Simulation summary

[r2SCAN+U+rVV10] CrICl2 (C2/m): electron effective mass along a = 4.6 m_e, electron effective mass along the b axis = 12 m_e
[r2SCAN+rVV10] PtFeO₂ (No. 166): total magnetic moment per atom = 1.19 μB per atom
[r2SCAN+rVV10] C₉H₁₂O₅ (No. 2): convex hull distance ΔE_hull = 192 meV/atom, crystal binding energy relative to isolated atoms = 4.74 eV per atom, density ρ = 1.58 g/cm³
[r2SCAN+U] ZnAlMoO₄ (No. 63): density-of-states mass of conduction electrons = 0.39 m_e, effective density of states in the conduction band at 300 K = 6.1e+18 per cm³, energy separation to the next conduction band of the same spin = 1.53 eV, valence-band hole effective mass = 4.3 m_e, hole density-of-states effective mass = 4.7 m_e, Nv at 300 K = 2.5e+20 per cm³
[HSE] Ba2MnTaO6 (I4/mmm): calculated band-gap energy = 2.55 eV
[r²SCAN] lead titanate (No. 13), (110) face, top layer O, then PbTi, from the bulk band edges: conduction band minimum below the vacuum level = 3.23 eV
[r2SCAN+rVV10] KTl₂OsCl₈ (No. 10): magnitude of ms(Os) with SOC = 1.26 Bohr magnetons
[HSE] BaAu₂(AsO₄)₂ (No. 2): calculated direct gap Eg^dir = 2.55 eV
[r²SCAN] Y₃Pd₂Zn₉ (No. 71) (remark: metallic, and in good metals electrons carry most of the heat): ratio of bulk modulus to shear modulus = 2.38, longitudinal speed of sound = 4.52 km s⁻¹, shear sound velocity = 2.34 km s⁻¹, Debye-averaged speed of sound = 2.62 km s⁻¹, θ_Debye = 301 K, minimum lattice thermal conductivity κ_min = 0.76 W/m·K
[r²SCAN] ZrNb3C2P2 (P3m1): atomic volume = 14.1 Å^3/atom
[HSE] Ba4AsBr5 (Immm): calculated band-gap energy = 2.23 eV
[r²SCAN] LiY₂AlO (No. 123): spectral position of the reflectivity minimum = 400 nm, reflectivity at the bottom of the spectral dip = 39 %
[r2SCAN+rVV10 with HSE06 band edges] PbS(100) [Fm-3m]/ZnGa₂O₄(100) [Fd-3m] junction: valence-band offset (PbS minus ZnGa₂O₄) = 3.33 eV
[r2SCAN+U] MgMn₂F₆ (No. 136): shortest Mg–F distance = 1.99 Å, shortest Mn–F distance = 2.10 Å
[r²SCAN] ordered Ti₅Ge₁.₅Si₁.₅ (No. 189): Bader partial charge averaged over Ti sites = 1.12 e, Bader partial charge averaged over Ge sites = -1.81 e, Bader partial charge averaged over Si sites = -1.93 e
[r²SCAN] Ra₂EuSbO₆ (No. 225): Bader partial charge averaged over Ra sites = 1.62 e, Bader partial charge averaged over Eu sites = 2.06 e, Bader partial charge averaged over Sb sites = 3.01 e, Bader partial charge averaged over O sites = -1.38 e
[r²SCAN] Ag₃B₅O₉ (No. 19): calculated direct gap Eg^dir = 2.16 eV
[r2SCAN with HSE06 band edges] spinel tin nitride (No. 227), N antisite on the Sn site, 8a site (0.12, 0.12, 0.12), in equilibrium with the host's decomposition products (remark: further charges may be stable): E_form at the VBM (q = +1) = 4.27 eV, E_form at the VBM (q = 0) = 5.90 eV, E_form at the VBM (q = -1) = 8.01 eV
[LDA] rhombohedral BaTiO3 (R3m), -1.6% uniaxial strain along [1-100]: calculated min. direct gap = 2.512 eV; vs experiment: unstrained BaTiO3 (P4mm): smallest direct gap = 3.05 eV (298 K, optical absorption)
[revPBE, Reuss's bound, as under hydrostatic pressure] tetragonal CsPb2Br5 (I4/mcm): bulk modulus B = 6 GPa; vs experiment: bulk modulus = 11.5 GPa (tetragonal layered, high-pressure diffraction)
[r²SCAN] CsGaF₄ (No. 123): atomic volume = 16.2 Å^3/atom
[r²SCAN] CaYAuSi₃ (No. 69): unscreened intraband plasma energy = 3.43 eV, unscreened plasma energy (minimum over polarisation directions) = 3.02 eV, αs (opaque sample) = 53 %, VLT (10 nm film) = 25 %, average interband contribution to Im(ε) in the 800–2500 nm range = 16
[r2SCAN+U] MnTaO₃F (No. 2): mean-field critical temperature = 11 K, paramagnetic Curie temperature θp = -16 K, total magnon bandwidth W_mag = 1.3 meV, maximum magnon propagation speed = 0.79 km s⁻¹
[r2SCAN+rVV10] C₁₃H₁₀Cl₅NO (No. 2): convex hull distance ΔE_hull = 269 meV/atom, crystal binding energy relative to isolated atoms = 4.75 eV per atom, density ρ = 1.74 g/cm³